DFT results

Sr3ScRhO6 (No. 167) by r²SCAN → phonon entropy at 50 K 12 J/(mol K), phonon entropy at 100 K 56 J/(mol K), phonon entropy at 200 K 154 J/(mol K), phonon entropy at 298 K 236 J/(mol K), phonon entropy at 600 K 407 J/(mol K), phonon entropy at 1000 K 542 J/(mol K)
MgRh4CuGa2 (No. 123) by r²SCAN → energy above the hull (EAH) 10 meV atom⁻¹, E_coh per atom 4.70 eV atom⁻¹, Fermi-level density of states 0.52 per eV per atom, unrenormalised electronic heat capacity coefficient 9.76 mJ/(mol K²), mass per unit volume 9.85 g cm⁻³
La2GaSb (No. 63) by r2SCAN+rVV10 → energy above the hull (EAH) 54 meV atom⁻¹, E_coh per atom 4.62 eV atom⁻¹, Fermi-level density of states 0.46 per eV per atom, unrenormalised electronic heat capacity coefficient 4.32 mJ/(mol K²), mass per unit volume 6.07 g cm⁻³, ΔHf (incl. SOC) -1.053 eV atom⁻¹
NbNOF6 (P-1) by a learned potential, harmonic, at constant volume, without any electrons' part, on a structure that the potential relaxed and DFT didn't → constant-volume heat capacity CV at 298 K (MLIP, harmonic approximation) 180.9 J/(mol K)
CaZrFe2Si2C (Cm) by r²SCAN → energy above the hull (EAH) 128 meV atom⁻¹, E_coh per atom 5.30 eV atom⁻¹, Fermi-level density of states 0.37 per eV per atom, unrenormalised electronic heat capacity coefficient 6.02 mJ/(mol K²), mass per unit volume 4.99 g cm⁻³
Ba3YPt2O9 (No. 164) by r²SCAN → energy above the hull (EAH) 49 meV atom⁻¹, E_coh per atom 5.35 eV atom⁻¹, Fermi-level density of states 0.56 per eV per atom, unrenormalised electronic heat capacity coefficient 19.7 mJ/(mol K²), mass per unit volume 8.09 g cm⁻³, ΔHf (incl. SOC) -2.228 eV atom⁻¹
MoCr4Mg (No. 216) by PBEsol+DMFT → linear specific heat coefficient γ 8.934 mJ/(mol K²)
glassy Ta0.43Al0.23Zr0.18Hf0.16Ox by r2SCAN+rVV10 (remark: a learned potential made the glass) → vibrational entropy at 300 K 2.24 k_B per atom, ZPE 74.7 meV atom⁻¹
glassy germanium-antimony-tellurium (14.3 at.% Ge, 28.6 at.% Sb and 57.1 at.% Te) by r2SCAN+rVV10 (remark: a learned potential made the glass) → vibrational entropy at 300 K 5.94 k_B per atom, ZPE 17.7 meV atom⁻¹
Ba3Ag3Zn (No. 12) by r²SCAN → energy above the hull (EAH) 15 meV atom⁻¹, E_coh per atom 2.57 eV atom⁻¹, Fermi-level density of states 0.64 per eV per atom, unrenormalised electronic heat capacity coefficient 10.50 mJ/(mol K²), mass per unit volume 5.72 g cm⁻³
Ti6C4Bi (No. 63) by r²SCAN → energy above the hull (EAH) 62 meV atom⁻¹, E_coh per atom 6.32 eV atom⁻¹, Fermi-level density of states 0.31 per eV per atom, unrenormalised electronic heat capacity coefficient 7.9 mJ/(mol K²), mass per unit volume 6.44 g cm⁻³, ΔHf (incl. SOC) -0.778 eV atom⁻¹
C15 NbCo2 (Fd-3m) by r²SCAN → phonon entropy at 50 K 5.4 J/(mol K), phonon entropy at 100 K 24.0 J/(mol K), phonon entropy at 200 K 60.9 J/(mol K), phonon entropy at 298 K 87.3 J/(mol K), phonon entropy at 600 K 137.4 J/(mol K), phonon entropy at 1000 K 175.2 J/(mol K) [measured: standard entropy 22 cal/(mol K) (298 K)]
KSrSc6Au8Ge8 (No. 143) by a learned potential, harmonic, on a structure that the potential relaxed and DFT didn't → first phononic band gap edge ratio from a machine-learned interatomic potential (upper/lower, 1 when there is no gap) 1.06, zero-point vibrational energy (ZPVE) from a machine-learning interatomic potential 26.7 meV atom⁻¹, vibrational entropy at 298 K from a machine-learning potential 917 J/(mol K)
Ba2SrBiO6 (No. 148) by r²SCAN → energy above the hull (EAH) 67 meV atom⁻¹, E_coh per atom 4.70 eV atom⁻¹, Fermi-level density of states 0.58 per eV per atom, unrenormalised electronic heat capacity coefficient 13.7 mJ/(mol K²), mass per unit volume 6.42 g cm⁻³, ΔHf (incl. SOC) -2.138 eV atom⁻¹
Rh3Sb2As2 (No. 14) by r²SCAN → energy above the hull (EAH) 98 meV atom⁻¹, E_coh per atom 4.33 eV atom⁻¹, Fermi-level density of states 0.54 per eV per atom, unrenormalised electronic heat capacity coefficient 8.96 mJ/(mol K²), mass per unit volume 8.67 g cm⁻³, ΔHf (incl. SOC) -0.446 eV atom⁻¹
FeSi-type RuSi (No. 198) by r2SCAN, harmonic → upper edge divided by lower edge of the lowest-frequency gap in the r2SCAN phonon spectrum (set to 1 without a gap) 1.04, r2SCAN-calculated energy of zero-point motion 50.4 meV atom⁻¹, phonon entropy at 298 K calculated with r2SCAN 44.6 J/(mol K)
MoPt (No. 123) by PBEsol+DMFT → linear specific heat coefficient γ 4.826 mJ/(mol K²)
Ag4Co3IrTe8 (No. 166), (0001) in-plane biaxial strain of -3%, no out-of-plane cell relaxation by PBEsol+DMFT → linear specific heat coefficient γ 20.29 mJ/(mol K²)
Zr5HgIn4 (P4/mmm) by r²SCAN → energy above the hull (EAH) 0.0 meV atom⁻¹, E_coh per atom 4.25 eV atom⁻¹, Fermi-level density of states 0.60 per eV per atom, unrenormalised electronic heat capacity coefficient 14.2 mJ/(mol K²), mass per unit volume 8.51 g cm⁻³, ΔHf (incl. SOC) -0.418 eV atom⁻¹
NbNi (No. 51) by PBEsol+DMFT → linear specific heat coefficient γ 6.926 mJ/(mol K²)
Au3Zn by r²SCAN → volume change vs. the unreacted elements -0.828 %, energy of formation ΔEf -58.0 kJ/mol, formation energy relative to competing phases -15.6 kJ/mol, Young's modulus of elasticity 88.9 GPa, bulk modulus B 144 GPa, rigidity modulus 32 GPa
OsSbTe (No. 14) by r²SCAN → phonon entropy at 50 K 8.4 J/(mol K), phonon entropy at 100 K 32.7 J/(mol K), phonon entropy at 200 K 73.8 J/(mol K), phonon entropy at 298 K 101.4 J/(mol K), phonon entropy at 600 K 152.1 J/(mol K), phonon entropy at 1000 K 190.2 J/(mol K)
glassy Sn0.61Ge0.25In0.14Ox by r2SCAN+rVV10 (remark: a learned potential made the glass) → vibrational entropy at 300 K 2.32 k_B per atom, ZPE 70.8 meV atom⁻¹
CrAs (No. 109), at the lattice parameters of VAs by PBEsol+DMFT → linear specific heat coefficient γ 21.86 mJ/(mol K²) [measured: CrAs (Pnma): Sommerfeld coefficient 9.1 mJ/(mol K²) (on a single crystal)]